Simulation summary

formula & space group & theory & bulk modulus [GPa] & lab value \\
\hline
BaTiN2 (barium titanium nitride) & P4/nmm & GAM & 93 & - \\
boron subarsenide & R$\bar{3}$m & r²SCAN+rVV10 & 193 & bulk modulus 150 GPa (powder, 300 K, synchrotron X-ray diffraction in a diamond anvil cell) \\
Hf$_{4}$NiP & P4/mcc & DFT (r2SCAN) & 147 & - \\
Sr2PtNi3 & R-3m & MACE-MPA-0 (machine-learned potential) & 87 & - \\
LiPd & P$\bar{6}$m2 & DFT (r2SCAN) & 88 & - \\
Pb4Ge3Sn & P3m1 & hybrid DFT (HSE06) & 39 & - \\
LaZn6Ga2 & P4/mmm & DFT (r2SCAN) & 81 & - \\
Rb$_{2}$FeI$_{4}$ & P2$_{1}$ & r²SCAN+U+rVV10 & 11 & - \\
Ni$_{2}$Pd$_{2}$SnSi & P4mm & DFT (r2SCAN) & 164 & - \\
Zn$_{4}$SeS$_{3}$ & I$\bar{4}$2m & DFT (r2SCAN) & 75 & - \\
Sc$_{3}$Pt$_{2}$ & P$\bar{3}$m1 & DFT (r2SCAN) & 117 & - \\
body-centered cubic niobium & - & BEEF-vdW & 169 & bulk modulus 170.2 GPa (bcc) \\
ScNbPd$_{6}$ & P4/mmm & DFT (r2SCAN) & 186 & - \\
beta-nickel hydride & - & DFT (r2SCAN) & 218 & bulk modulus 191 GPa (gamma2, fcc metal lattice with octahedral H (rocksalt), powder, 300 K, x-ray diffraction equation of state) \\
Ba$_{2}$Pt$_{6}$SnB & R$\bar{3}$m & DFT (r2SCAN) & 116 & - \\
Ca2Bi2O7 & Imma & DFT (r2SCAN) & 122 & - \\
Sc$_{2}$AsSe & C2/m & DFT (r2SCAN) & 89 & - \\
MgCdHgS$_{3}$ & C222$_{1}$ & PET-MAD-S 1.6+D3(BJ) (machine-learned potential) & 59 & - \\
Y$_{6}$PTe$_{3}$Se$_{2}$ & C2/m & r²SCAN+rVV10 & 74 & - \\
SrZnHgAl2 & Cmcm & PET-OMAD-S (machine-learned potential) & 58 & - \\
Ca$_{2}$PtZn$_{7}$ & P$\bar{4}$m2 & DFT (r2SCAN) & 71 & - \\
SrSiN2 & I-42d & DFT (PBEsol) & 139 & - \\
Cu$_{5}$AgP & P4/mmm & DFT (r2SCAN) & 135 & - \\
SrAg$_{2}$SnSe$_{4}$ & I222 & r²SCAN+rVV10 & 40 & - \\